Simulation summary

Compound & Space group & Case & experiment & Functional & Remark & Result \\
\hline
AlGa3O6 & R-3, no. 148 & Ga_{i} & - & r²SCAN with HSE06 band edges & further charges may be stable & E(+3/+1) - E_VBM 4.80 eV; E_CBM - E(+3/+1) 0.47 eV \\
F2FeO2Sb & C2/c, no. 15 & at T = 300 K & - & r²SCAN+U & - & median mean free path of heat-carrying phonons 30 nm; median group velocity vg of the heat carriers 2.7 km/s; κ-weighted median phonon relaxation time 11 ps \\
BaGa(BO3)F2 & P-62c & - & - & r2SCAN & - & lattice thermal conductivity along the a axis at room temperature from the Boltzmann transport equation with r2SCAN 2.56 W m⁻¹ K⁻¹; BTE-calculated b-direction phonon thermal conductivity κph at room temperature in r2SCAN 2.56 W m⁻¹ K⁻¹; lattice thermal conductivity κL in the c direction at room temperature from the phonon BTE with the r2SCAN functional 2.54 W m⁻¹ K⁻¹; r2SCAN BTE mean free path Λ50 at 50% thermal conductivity accumulation at room temperature 18.0 nm; isotope-pure κph at room temperature, averaged over directions (BTE, r2SCAN) 2.59 W m⁻¹ K⁻¹; four-phonon scattering fraction for heat-carrying modes at room temperature from the Boltzmann transport equation with r2SCAN 8.9 % \\
GeO6Ta2 & P-1, no. 2 & - & - & r2SCAN & - & bulk modulus K 118 GPa \\
AlGaPd6 & P4/mmm, no. 123 & - & - & r2SCAN & - & per-atom electron population of the occupied Al(3p) states 1.9; normalized first moment of the occupied Al 3p projected density of states about EF -3.90 eV \\
AsGaInN & Cm, no. 8 & - & - & r²SCAN+rVV10 & doubtful: it includes the strain energy of another functional's geometry & formation enthalpy -0.08 eV atom⁻¹ \\
beta-Ga2O3 & - & Cl_{O}, 4i site, fractional coordinates 0.16, 0, 0.61, growth regime where this defect forms most readily & - & r²SCAN with HSE06 band edges & further charges may be stable & formation energy with the Fermi level at midgap 0.25 eV \\
(100)-oriented PrS6Y3 surface & P21/m, no. 11 & S-terminated, with Y beneath, from the bulk band edges & - & HSE06 & 4f levels left out & valence band maximum below the vacuum level 5.66 eV \\
Ga5As3S3 & Pmm2 & S vacancy, site 1b at 0 0.5 0.8 & - & r²SCAN with HSE06 band edges & - & full width at half maximum of the emission band at room temperature for hole capture at charge -1 0.25 eV \\
GePtSiY & Cm, no. 8 & - & - & r2SCAN & - & formation enthalpy -0.96 eV atom⁻¹ \\
Al2BaGe2 & I4/mmm, no. 139 & - & a = 4.185, c = 13.453 Å (diffraction) & PBEsol & - & density ρ 4.958 g cm⁻³; mean nearest-neighbor separation 2.761 Å; a 4.229 Å; unit cell dimension c 12.61 Å; Al-site bond length averaged over the 4 nearest neighbours 2.598 Å \\
As2Hf2O12S & Cc, no. 9 & - & - & r2SCAN & - & formation enthalpy -2.24 eV atom⁻¹ \\